Calculated properties

DFT-r2SCAN gives AlBe$_{2}$LiC$_{2}$ [R3m] a total magnetic moment per atom of 0.00 μB per atom.
r2SCAN+rVV10 predicts that CrRb$_{3}$I$_{5}$Cl [Amm2] has a volume of 44.2 Å³/atom.
r2SCAN+rVV10 predicts that As$_{2}$PoTe$_{2}$ [P2$_{1}$/c] has a volume of 31.4 Å³/atom.
a learned potential, quasi-harmonic to first order, on a structure that the potential relaxed and DFT didn't gives ScMg4Rh6P6 [Im-3m] an average linear thermal expansion coefficient at 300 K (machine-learning potential) of 9.1 10⁻⁶/K, an average coefficient of linear thermal expansion between 300 and 1000 K from a machine-learned interatomic potential of 9.8 10⁻⁶/K, a thermodynamic Grüneisen parameter at 300 K computed with a machine-learned interatomic potential of 1.64, an α$_{V}$ K$_{T}$ (300 K, ML potential) of 4.08 MPa/K, a lattice thermal expansion coefficient (1/a)(da/dT) at 300 K with an ML potential of 9.1 10⁻⁶/K and a MLIP-predicted axial thermal expansion coefficient α$_{b}$ at 300 K of 9.1 10⁻⁶/K.
DFT-r2SCAN gives Pt$_{3}$LaP [P4/nmm] a shear modulus G of 66 GPa and a Young's modulus E of 173 GPa.
DFT-r2SCAN gives La$_{2}$O$_{3}$ [Pnma] a D$_{calc}$ of 6.79 g/cm3, an energy relative to the most stable decomposition products of 102 meV atom⁻¹ and a crystal binding energy relative to isolated atoms of 6.86 eV atom⁻¹. Measurements on La2O3 (P-3m1) find a density of 6.51 g/cm³ (approximate) and a cohesive energy of 6.98 eV per atom (atomization enthalpy at 298 K, from measured heats, thermochemical cycle).
DFT-HSE06 gives Li$_{2}$SiF$_{6}$ [P31c] a ΔE$_{f}$ of -3.24 eV atom⁻¹. When Li2SiF6 (P321) is measured, the formation enthalpy is -3.394 eV/atom (298 K).
DFT-PBEsol predicts that NbTaK$_{2}$O$_{6}$ [Fm$\bar{3}$m] has a ⟨ε$_{∞}$⟩ of 6.003, a n$_{avg}$ (long-wavelength limit, mean over directions) of 2.450 and an optical birefringence (extraordinary minus ordinary) of 0.000. In the lab, KTa0.5Nb0.5O3 (alloy) shows a refractive index of 2.275 (film, at 488 nm).
the Wannier-Mott model (on r2SCAN's masses and permittivity) predicts that CaSrSi [Pnma] has a Wannier-Mott exciton binding energy of 0.014 eV and an a$_{exc}$ (Wannier-Mott) of 42.0 angstrom.
DFT-PBE gives Al$_{4}$Ba [I4/mmm] ((100)-plane biaxial strain: -4.5%) a density of states within about 0.2 eV of the Fermi energy of 0.292 states/eV per atom, a strain energy per atom of 36.61 meV atom⁻¹ and an average of the two in-plane principal stresses (tension taken as positive) of -5.922 GPa.
PET-OMat-S (machine-learned potential) predicts that wurtzite BN ((10$\bar{1}$0)-plane biaxial strain: -1%) has a volume of 5.9 Å³/atom. Measurements on unstrained BN (F-43m) find a volume of 5.91 Å³/atom (diffraction).
DFT-r2SCAN gives CaThO3 [Pnma] a D$_{calc}$ of 6.74 g/cm3, an energy relative to the most stable decomposition products of 171 meV atom⁻¹ and a crystal binding energy relative to isolated atoms of 6.94 eV atom⁻¹. In experiments on CaThO3 (perovskite type), the density is 6.368 g/cm³ (X-ray cell volume).